First-principles data

Formula, Symmetry, Case, Functional, Remark, Result, measured
tetragonal PtRhCu2, "I-4m2, no. 119", -, MACE-MPA-0 (machine-learned potential), -, enthalpy of formation -0.02 eV atom⁻¹, -
orthorhombic ZnSb2, "C222_1, no. 20", -, r2SCAN+rVV10, -, enthalpy of formation 0.00 eV atom⁻¹, -
tetragonal Ba2Eu2Cu2Ti2O11, "P4/mmm, no. 123", -, r2SCAN, -, density 6.83 g/cc; E_hull (compound itself excluded from the hull) 16 meV/atom; cohesive energy Ec 5.76 eV atom⁻¹; DOS(EF) 0.39 per eV per atom, -
trigonal Na2InO2F, "P-3m1, no. 164", temperature: 300, Boltzmann equation in r2SCAN, -, direction-averaged lattice contribution to the thermal conductivity at 300 K from Boltzmann transport theory at the r2SCAN level 8.67 W/m·K, -
HfCu, P4/nmm, -, PBEsol, -, atomic volume 16.3 Å^3/atom, -
α-MnSO4, -, start: r²SCAN, G0W0@r2SCAN, -, "QP gap Eg from r2SCAN-based G0W0 7.08 eV; minimum direct quasiparticle gap within a single spin channel (G_0W_0, r²SCAN starting point) 7.40 eV; spin splitting of the conduction band edge (r2SCAN+G0W0) 0.00 eV; valence band edge spin splitting (G0W0 on r2SCAN) 0.00 eV", -
cubic Li3MgPb4, "Im-3m, no. 229", -, r2SCAN, -, ρ(300 K) for 8 nm × 8 nm wire from r2SCAN 23.7 micro-ohm cm, -
(AsBr3)2(As4O4S2), C2, -, r2SCAN+D4, -, total magnetic moment per atom 0.00 Bohr magnetons per atom, -
trigonal YGaN2, "P3m1, no. 156", -, PBEsol, -, density 5.304 g/cc; average nearest-neighbor distance 2.019 Å; unit cell dimension a 3.518 Å; c 5.452 Å; mean distance between the yttrium site and the 4 closest atoms 2.194 Å, -
tetragonal V2Ga5Al, "P4/mmm, no. 123", -, r2SCAN, -, enthalpy of formation -0.21 eV atom⁻¹, -
hexagonal RbVBr3, "P6_3/mmc, no. 194", -, r2SCAN+U+rVV10, -, atomic volume 29.6 Å^3/atom, volume 29.85 Å³/atom (diffraction)
alpha-BaCu2S2, -, -, r2SCAN, -, atomic volume 19.3 Å^3/atom, volume 19.67 Å³/atom (diffraction)
tetragonal Lu4Pd3, "I4/mmm, no. 139", compare: mixture, LDA, -, LDA equilibrium volume 20.07 Å^3/atom; E_f (LDA) -0.764 eV atom⁻¹, -
monoclinic Al2Ge2O7, "C2/c, no. 15", -, r2SCAN, -, density 4.10 g/cc; E_hull (compound itself excluded from the hull) 28 meV/atom; cohesive energy Ec 5.64 eV atom⁻¹, -
Ca2Ni3F12, R-3, species: H2O, r2SCAN+U, -, negative of the reaction energy for H2O uptake 3.17 eV per molecule; gravimetric H2O uptake in the first step 3.7 %, -
tetragonal CoZnAs, "P4/nmm, no. 129", -, r2SCAN, -, atomic volume 14.1 Å^3/atom, -
trigonal Ti6N, "P-31c, no. 163", -, r2SCAN, -, atomic volume 15.4 Å^3/atom, -
rhombohedral AgMnF3, "R-3c, no. 167", start: r²SCAN, DFT (r2SCAN), -, energy gap Eg of the r²SCAN calculation used as input to G₀W₀ 0.92 eV, -
monoclinic KAcNb2O7, "Cc, no. 9", -, r2SCAN, -, density 6.16 g/cc; cohesive energy Ec 6.48 eV atom⁻¹, -
monoclinic LaAlTiO5, "C2/m, no. 12", -, HSE06, -, calculated energy gap 3.52 eV, -
tetragonal YInGa2, "P4/mmm, no. 123", -, r2SCAN, -, total magnetic moment per atom 0.00 Bohr magnetons per atom, -
Ir3Pt2B3, R3m, -, LDA, -, total magnetic moment per atom 0.00 Bohr magnetons per atom, -
orthorhombic LuBO3, "Pnma, no. 62", -, PBE, -, enthalpy of formation -3.04 eV atom⁻¹, -
tetragonal LiMn2P2, "P-4m2, no. 115", -, r2SCAN, -, density 3.31 g/cc; cohesive energy Ec 3.43 eV atom⁻¹; DOS(EF) 0.359 per eV per atom, -
SrHI, P4/nmm, -, r2SCAN+rVV10, -, orientation-averaged dn/dp 61.83 10⁻³ per GPa; maximum stress-optic coefficient 46.23 per TPa; highest AO figure of merit for longitudinal acoustic waves 207.5 10⁻¹⁵ s³/kg; highest value of the Brillouin figure n⁷p²/(ρv) 632 10⁻⁹ m² s/kg, -
TiRu2Ta, P4/mmm, -, WC, -, average DOS within approximately ±0.2 eV of the Fermi level 0.844 states/eV per atom; average band velocity magnitude at EF 3.397 10⁵ m/s, -
tetragonal Cs2MnPF, "P4/nmm, no. 129", -, r2SCAN, -, site magnetic moment (max.) 3.90 Bohr magnetons; net magnetization 0.00 T; ferromagnetic stabilization energy relative to the lowest competing magnetic order -431 meV per magnetic atom, -
SnP2S6, C2, -, r2SCAN+rVV10, -, atomic volume 22.9 Å^3/atom, -
tetragonal SrC2, "I4/mmm, no. 139", +1% axial strain in the [110] direction, CHGNet 0.3.0 (machine-learned potential), -, elastic strain energy 0.275 meV/atom; tension-positive uniaxial stress 0.361 GPa, -
D019 WIr3, "P6_3/mmc, no. 194", -, PBE, -, calculated energy gap 0.00 eV, -
Ac2Pt2In, C2/c, -, r2SCAN, -, atomic volume 26.3 Å^3/atom, -
FeAs2, Pnnm, at 10 GPa, PBEsol, without LO-TO splitting, highest-frequency Γ mode without LO–TO splitting 378 cm-1, -